Simulation summary

With GGA-PBEsol, we obtain for Cd2HgS3 (I-4m2) a formation enthalpy of -0.47 eV per atom.
With GGA-PBE, we obtain for C15 NbCo2 a formation enthalpy of -0.16 eV per atom. As measured, it has a formation enthalpy of -13.7 kcal/mol, or -0.198 eV/atom (298 K).
Calculations on CsAuP (C2/m) with r2SCAN+rVV10 yield a formation enthalpy of -0.54 eV per atom.
With r²SCAN, we obtain for InAsO4 (I-4) a formation enthalpy of -1.46 eV per atom. Measurements on InAsO4 (phase not stated) find a formation enthalpy of -233.8 kcal/mol (298 K).
Calculations on VCuAl (P63/mmc) with r²SCAN yield a formation enthalpy of -0.21 eV per atom.
Calculations on cubic Pa3Ir3Sb4 (I-43d, no. 220) with r2SCAN+rVV10 yield a formation enthalpy of -0.89 eV per atom.
Calculations on tetragonal HfRuTi2N4 (P4mm, no. 99) with SevenNet-0 (machine-learned potential) (remark: doubtful: it relaxed to a cell whose proportions differ from the given one's by over 8%) yield a formation enthalpy of -1.19 eV per atom.
With DFT-LDA, we obtain for trigonal Pt2Ge3 (P-3m1, no. 164) a formation enthalpy of -0.24 eV per atom.
With r2SCANh, we obtain for triclinic BaGa2GeSe6 (P1, no. 1) a formation enthalpy of -1.02 eV per atom.
Calculations on cubic TiSiO4 (F-43m, no. 216) with LAK yield a formation enthalpy of -3.13 eV per atom.
With r²SCAN, we obtain for EuIrAl4Si2 (P4/mmm) a formation enthalpy of -0.66 eV per atom.
Calculations on rhombohedral Hg2AuSbF6 (R3, no. 146) with r²SCAN yield a formation enthalpy of -1.77 eV per atom.
Calculations on RuPo2 (P-31m) with r2SCAN+rVV10 yield a formation enthalpy of 0.02 eV per atom.
Calculations on trigonal GaAl2PSb2 (P3m1, no. 156) with GGA-PBEsol yield a formation enthalpy of -0.20 eV per atom.
With r²SCAN, we obtain for monoclinic Ca3NiPd (C2/m, no. 12) a formation enthalpy of -0.33 eV per atom.
With r²SCAN, we obtain for orthorhombic La2MnO2Se2 (Ibam, no. 72) a formation enthalpy of -2.72 eV per atom.
With r²SCAN, we obtain for rhombohedral Ca3Ag2 (R-3, no. 148) a formation enthalpy of -0.27 eV per atom.
Calculations on rhombohedral AgSbCl6 (R-3, no. 148) with r2SCAN+rVV10 yield a formation enthalpy of -0.87 eV per atom.
Calculations on tetragonal NaNiInF6 (P42nm, no. 102) with r2SCAN+U yield a formation enthalpy of -2.71 eV per atom.
Calculations on orthorhombic AgBiS2 (Pnnm, no. 58) with r2SCAN+D4 yield a formation enthalpy of -0.30 eV per atom. Experimentally, AgBiS2 (phase not stated) has a formation enthalpy of -118.6 kJ/mol (298 K, EMF).
Calculations on orthorhombic CaLaCrO4 (Cmc21, no. 36) with r2SCAN+U yield a formation enthalpy of -3.18 eV per atom.
With r²SCAN, we obtain for tetragonal CdZnSiTe4 (I-4, no. 82) a formation enthalpy of -0.34 eV per atom.
With r²SCAN, we obtain for C14 MgZn2 a formation enthalpy of -0.17 eV per atom. When it is measured, the formation enthalpy is -41.4 kJ/mol, or -0.143 eV/atom (298 K, acid solution calorimetry).
With r²SCAN, we obtain for Li2Pd5F12 (C2/m) a formation enthalpy of -1.75 eV per atom.